Computed values

According to r2SCAN shifted to the HSE06 gap, Sr5VN5 [Pbcm] has a refractive index n (λ → ∞) of 2.39, an ion-clamped dielectric constant of 5.73, an index of refraction at 589 nm of 2.60, a birefringence Δn at long wavelengths of 0.041, a Δn at 589 nm of 0.049 and an absorption threshold for vertical transitions at α = 1 μm⁻¹ of 2.73 eV.

At the r2SCAN+rVV10 shifted to the HSE06 gap level, C30H14CuF8O4 [P-1] shows a refractive index n (λ → ∞) of 1.75, an ion-clamped dielectric constant of 3.06, an index of refraction at 589 nm of 1.79, a birefringence Δn at long wavelengths of 0.232, a Δn at 589 nm of 0.269 and an Abbe's number of 23.

At the r2SCAN+U+rVV10 shifted to the HSE06 gap level, K3MgMn2Cl9 [P-3m1] shows a refractive index n (λ → ∞) of 1.72, an ion-clamped dielectric constant of 2.94, an index of refraction at 589 nm of 1.74, a birefringence Δn at long wavelengths of 0.000, a Δn at 589 nm of 0.000 and an Abbe's number of 41.

At the r2SCAN shifted to the HSE06 gap level, LuBi2O4Br [P4/mmm] shows a refractive index n (λ → ∞) of 2.28, an ion-clamped dielectric constant of 5.20, an index of refraction at 589 nm of 2.37, a birefringence Δn at long wavelengths of 0.075, a Δn at 589 nm of 0.074 and an absorption threshold for vertical transitions at α = 1 μm⁻¹ of 3.07 eV.

When BaMg(CO3)2 (R-3c) is measured, the refractive index is 1.694 (at 589 nm, in the basal plane, 298 K, immersion). At the r2SCAN shifted to the HSE06 gap level, BaMg(CO3)2 [R-3c] shows a refractive index n (λ → ∞) of 1.64, an ion-clamped dielectric constant of 2.70, an index of refraction at 589 nm of 1.66, a birefringence Δn at long wavelengths of 0.161, a Δn at 589 nm of 0.168 and an Abbe's number of 69.

At the r2SCAN shifted to the HSE06 gap level, Ba2CaOsN4 [Pmmn] shows a refractive index n (λ → ∞) of 2.95, an ion-clamped dielectric constant of 8.73, an index of refraction at 589 nm of 2.41, a birefringence Δn at long wavelengths of 0.270, a Δn at 589 nm of 1.606 and an absorption threshold for vertical transitions at α = 1 μm⁻¹ of 1.10 eV.

According to r2SCAN+U shifted to the HSE06 gap, Magnéli phase Ti6O11 [P-1] has a refractive index n (λ → ∞) of 2.73, an ion-clamped dielectric constant of 7.45, an index of refraction at 589 nm of 1.97, a birefringence Δn at long wavelengths of 0.771, a Δn at 589 nm of 0.790 and an absorption threshold for vertical transitions at α = 1 μm⁻¹ of 1.20 eV.

At the r2SCAN+rVV10 shifted to the HSE06 gap level, Li2NpSbTe4 [P2/m] shows a refractive index n (λ → ∞) of 3.43, an ion-clamped dielectric constant of 11.8, an index of refraction at 589 nm of 4.22, a birefringence Δn at long wavelengths of 0.318, a Δn at 589 nm of 0.434 and an absorption threshold for vertical transitions at α = 1 μm⁻¹ of 1.56 eV.

At the r2SCAN shifted to the HSE06 gap level, RbK2OsO4 [I-4m2] shows a refractive index n (λ → ∞) of 1.90, an ion-clamped dielectric constant of 3.62, an index of refraction at 589 nm of 1.97, a birefringence Δn at long wavelengths of 0.335, a Δn at 589 nm of 0.400 and an absorption threshold for vertical transitions at α = 1 μm⁻¹ of 2.79 eV.

At the r2SCAN shifted to the HSE06 gap level, NiCoCr4S8 [F-43m] shows a refractive index n (λ → ∞) of 3.14, an ion-clamped dielectric constant of 9.88, an index of refraction at 589 nm of 3.19, an absorption threshold for vertical transitions at α = 1 μm⁻¹ of 1.81 eV, a computed energy difference ΔE (absorption onset minus band gap) of 0.44 eV and an absorption threshold for vertical transitions at α = 10 μm⁻¹ of 1.87 eV.

According to r2SCAN+U+rVV10 shifted to the HSE06 gap, CdMnH2F8 [C2/m] has a refractive index n (λ → ∞) of 1.55, an ion-clamped dielectric constant of 2.42, an index of refraction at 589 nm of 1.57, a birefringence Δn at long wavelengths of 0.100, a Δn at 589 nm of 0.105 and an Abbe's number of 42.

At the r2SCAN+rVV10 shifted to the HSE06 gap level, Ba6N3Br2Cl [C2/m] shows a refractive index n (λ → ∞) of 2.19, an ion-clamped dielectric constant of 4.81, an index of refraction at 589 nm of 2.37, a birefringence Δn at long wavelengths of 0.015, a Δn at 589 nm of 0.004 and an absorption threshold for vertical transitions at α = 1 μm⁻¹ of 2.38 eV.

At the r2SCAN+rVV10 shifted to the HSE06 gap level, Rb6H5I [C2/m] shows a refractive index n (λ → ∞) of 1.63, an ion-clamped dielectric constant of 2.67, an index of refraction at 589 nm of 1.68, a birefringence Δn at long wavelengths of 0.004, a Δn at 589 nm of 0.005 and an Abbe's number of 19.

At the r2SCAN+U shifted to the HSE06 gap level, BiMnWO6 [Cc] shows a refractive index n (λ → ∞) of 2.30, an ion-clamped dielectric constant of 5.30, an index of refraction at 589 nm of 2.41, a birefringence Δn at long wavelengths of 0.110, a Δn at 589 nm of 0.127 and an absorption threshold for vertical transitions at α = 1 μm⁻¹ of 2.86 eV.

At the r2SCAN shifted to the HSE06 gap level, CuAsS2 [Pna21] shows a refractive index n (λ → ∞) of 3.15, an ion-clamped dielectric constant of 9.92, an index of refraction at 589 nm of 3.55, a birefringence Δn at long wavelengths of 0.576, a Δn at 589 nm of 0.578 and an absorption threshold for vertical transitions at α = 1 μm⁻¹ of 1.15 eV.

At the r2SCAN+rVV10 shifted to the HSE06 gap level, C6H6N4O8 [P-1] shows a refractive index n (λ → ∞) of 1.71, an ion-clamped dielectric constant of 2.91, an index of refraction at 589 nm of 1.73, a birefringence Δn at long wavelengths of 0.135, a Δn at 589 nm of 0.144 and an Abbe's number of 39.

At the r2SCAN+U+rVV10 shifted to the HSE06 gap level, CsCaMnCl5 [C2/c] shows a refractive index n (λ → ∞) of 1.63, an ion-clamped dielectric constant of 2.66, an index of refraction at 589 nm of 1.65, a birefringence Δn at long wavelengths of 0.019, a Δn at 589 nm of 0.021 and an Abbe's number of 44.

At the r2SCAN+rVV10 shifted to the HSE06 gap level, (NH4)2PtI6 [Fm-3m] shows a refractive index n (λ → ∞) of 2.48, an ion-clamped dielectric constant of 6.13, an index of refraction at 589 nm of 3.21, an absorption threshold for vertical transitions at α = 1 μm⁻¹ of 1.65 eV, a computed energy difference ΔE (absorption onset minus band gap) of 0.73 eV and an absorption threshold for vertical transitions at α = 10 μm⁻¹ of 2.03 eV.

According to r2SCAN+rVV10 shifted to the HSE06 gap, PdC10N2H8Br2Cl2 [P-1] has a refractive index n (λ → ∞) of 1.83, an ion-clamped dielectric constant of 3.36, an index of refraction at 589 nm of 1.88, a birefringence Δn at long wavelengths of 0.369, a Δn at 589 nm of 0.404 and an Abbe's number of 24.

At the r2SCAN+rVV10 shifted to the HSE06 gap level, Fr2PtSe2 [Immm] shows a refractive index n (λ → ∞) of 2.45, an ion-clamped dielectric constant of 6.01, an index of refraction at 589 nm of 2.68, a birefringence Δn at long wavelengths of 0.561, a Δn at 589 nm of 0.800 and an absorption threshold for vertical transitions at α = 1 μm⁻¹ of 2.51 eV.

At the r2SCAN+U shifted to the HSE06 gap level, Sr2CrVO6 [Fm-3m] shows a refractive index n (λ → ∞) of 2.57, an ion-clamped dielectric constant of 6.60, an index of refraction at 589 nm of 2.98, an absorption threshold for vertical transitions at α = 1 μm⁻¹ of 2.61 eV, a computed energy difference ΔE (absorption onset minus band gap) of 0.76 eV and an absorption threshold for vertical transitions at α = 10 μm⁻¹ of 2.66 eV.

At the r2SCAN+rVV10 shifted to the HSE06 gap level, RbInSnAs2 [C2/m] shows a refractive index n (λ → ∞) of 4.01, an ion-clamped dielectric constant of 16.0, an index of refraction at 589 nm of 4.90, a birefringence Δn at long wavelengths of 1.781, a Δn at 589 nm of 2.155 and an absorption threshold for vertical transitions at α = 1 μm⁻¹ of 0.62 eV.

At the r2SCAN shifted to the HSE06 gap level, PaVSiO6 [P312] shows a refractive index n (λ → ∞) of 2.13, an ion-clamped dielectric constant of 4.52, an index of refraction at 589 nm of 2.21, a birefringence Δn at long wavelengths of 0.009, a Δn at 589 nm of 0.023 and an Abbe's number of 14.

According to r2SCAN shifted to the HSE06 gap, AgAlCr4S8 [F-43m] has a refractive index n (λ → ∞) of 2.83, an ion-clamped dielectric constant of 8.01, an index of refraction at 589 nm of 3.22, an absorption threshold for vertical transitions at α = 1 μm⁻¹ of 2.39 eV, a computed energy difference ΔE (absorption onset minus band gap) of 0.04 eV and an absorption threshold for vertical transitions at α = 10 μm⁻¹ of 2.70 eV.